Computed values

Q: What does HSE06@PBE give for antifluorite K₂Te (at 4.5 GPa)?
A: The calculated smallest direct gap is 3.666 eV.

Q: What does HSE06@PBE give for the (0 1 0) facet of ordered Mg₀.₅Zn₀.₅O (No. 12) (7.6 Å film)?
A: The calculated smallest direct gap is 2.503 eV.
In the lab, Mg0.5Zn0.5O (alloy, P63mc) shows a band gap of 4.5 eV (film).

Q: What does PBE0@PBE give for RuSe2 (Pa-3)?
A: The calculated smallest direct gap is 1.756 eV.

Task: estimate the DFT (r2SCAN) result for RbO₃Br (No. 160) (+1% biaxial strain in the (0001) plane).
Answer: calculated smallest direct gap 4.320 eV